Within r2SCAN meta-GGA, orthorhombic LaZr4N6 (lanthanum zirconium nitride) (No. 63) is found to have a formation energy of -1.9 eV/atom.

Within HSE06 with spin–orbit coupling, electrons as charge carriers in trigonal BaBi2O6 (barium bismuth oxide) (No. 162) is found to have a Seebeck coefficient at 300 K (doping 1e+18 per cm³) of -395 μV/K, a Seebeck coefficient at 300 K (doping 1e+19 per cm³) of -205 μV/K and a Seebeck coefficient at 300 K (doping 1e+20 per cm³) of -66 μV/K.

monoclinic ordered K0.5Na0.5TlI2 (No. 10) (+1.5% uniaxial deformation along [100]) was studied in SevenNet-l3i5 (machine-learned potential), where its volume equals 43 Å³/atom.

monoclinic Na2LaTmTe4 (sodium lanthanum thulium telluride) (No. 10) was studied in HSE06 hybrid DFT (remark: 4f levels left out), where its computed least direct gap equals 1.90 eV, its computed band gap with spin-orbit coupling equals 1.63 eV and its computed least direct gap with spin-orbit coupling equals 1.63 eV.

Hole self-trapping in rhombohedral TlNdS2 (thallium neodymium sulfide) (No. 166) was studied in r2SCAN+rVV10 (remark: no self-trapped carrier was found), where its trapping energy equals 0.00 eV.

I4/mmm Ba4Sb2O(001) on F-43m InP(100) was studied in r2SCAN+rVV10, where its work of separation equals 0.887 J/m², its shortest distance across equals 2.80 Å and its interface dipole equals -0.962 eV.

Within r2SCAN meta-GGA, Ta5CuS (F-43m) is found to have a colour CIELAB (L*) of 76, a colour CIELAB (a*) of 1, a colour CIELAB (b*) of 0.00 and a colour CIELAB (C*) of 1.

orthorhombic RbPO3 (No. 62) was studied in r2SCAN meta-GGA, where its formation energy equals -2.4 eV/atom. Experiment gives RbPO3 (P21/c) a formation enthalpy of -1237 kJ/mol (298.15 K, National Bureau of Standards evaluation of decomposition pressures).

Within HSE06 with spin–orbit coupling, the Zn0.5Mg0.5S0.5Se0.25Te0.25/ZnxMg1−xSe (x = 0.875) interface, strained to GaAs (001) is found to have an electron barrier from the first layer into the second of -0.251 eV, a hole barrier from the first layer into the second of 0.163 eV, a computed first layer's gap of 2.51 eV and a computed second layer's gap of 2.42 eV.

trigonal ordered Mg0.5Zn0.5O (No. 156) was studied in r2SCAN shifted to the HSE06 gap, where its refractive index at long wavelengths equals 1.84, its electronic permittivity equals 3.39, its refractive index at 589 nm equals 1.88, its birefringence at long wavelengths equals 0.050, its birefringence at 589 nm equals 0.055 and its Abbe number equals 26.

tetragonal Mg-V-Ru compound MgVRu2 (No. 123) was studied in r2SCAN meta-GGA, where its reflectance (450 nm) equals 61 %, its reflectance (550 nm) equals 59 %, its reflectance (633 nm) equals 58 % and its reflectance (650 nm) equals 58 %.

Within r2SCAN with spin–orbit coupling, tetragonal Lu-Cr-Al compound LuCr4Al8 (No. 139) is found to have a magnetic anisotropy constant of -0.29 MJ/m³ and a magnetic anisotropy energy of -0.092 meV per magnetic atom.

hexagonal Y6AuSb2 (yttrium gold antimonide) (No. 189) was studied in r2SCAN+rVV10, where its density equals 6.48 g/cm³.

Within r2SCAN meta-GGA, trigonal MgZn2F6 (magnesium zinc fluoride) (No. 162) is found to have a lowest optical phonon at the zone centre (negative if imaginary) of 80.20 cm⁻¹, a mean electronic relative permittivity of 2.262, a long-wavelength refractive index (mean over directions) of 1.504 and a birefringence (extraordinary less ordinary index) of -0.042.

Within r2SCAN meta-GGA, Bi in place of As at the interface of In0.25Ga0.75As on GaAs(001) (0.78×10¹⁴ per cm²) is found to have a segregation energy (from the interior of GaAs) of -0.01 eV, a segregation energy (from the interior of In0.25Ga0.75As) of -0.03 eV and a shift of the band offsets (In0.25Ga0.75As less GaAs) of 0.00 eV.

the (311) rock-salt MgSe surface (terminated by a half layer of Mg over Se) was studied in r2SCAN meta-GGA, where its surface energy equals 0.7 J/m2.

Within r2SCAN meta-GGA, rhombohedral Al2SrAs2O7 (No. 167) is found to have a volume of 15 Å³/atom.

Within r2SCAN meta-GGA, rhombohedral TlIrF6 (thallium iridium fluoride) (No. 166) is found to have a nearest neighbours (Ir–F) of 1.89 Å and a nearest neighbours (Tl–F) of 2.93 Å.

Within r2SCAN meta-GGA, TmMn2 (P63/mmc) is found to have a net moment without 4f moments of 0.00 μB per formula unit.

Within r2SCAN meta-GGA, Cu3S2 (P-421m) is found to have a computed band gap of 0.0 eV.

Within r2SCAN meta-GGA, Y6GeC2Se3 (C2/m) is found to have an elastic constant (C11) of 177 GPa, an elastic constant (C12) of 33.9 GPa, an elastic constant (C13) of 48.1 GPa, an elastic constant (C22) of 162 GPa, an elastic constant (C23) of 67.8 GPa and an elastic constant (C33) of 158 GPa.

Within r2SCAN+rVV10, a hexagonal La(0001)/orthorhombic CaH2(011) junction (remark: this method failed a lab check: work of separation) is found to have a work of separation of 1.15 J/m².

Within r2SCAN meta-GGA, orthorhombic Sc7Sn3C2 (scandium tin carbide) (No. 65) is found to have an electrons per atom (filled shells, C 2p) of 3.5 and a band centre from the Fermi level (filled shells, C 2p) of -2.94 eV.

monoclinic BiScO3 (bismuth scandium oxide) (No. 14) was studied in r2SCAN meta-GGA, where its isochoric specific heat at 298 K equals 0.335 J/(g K).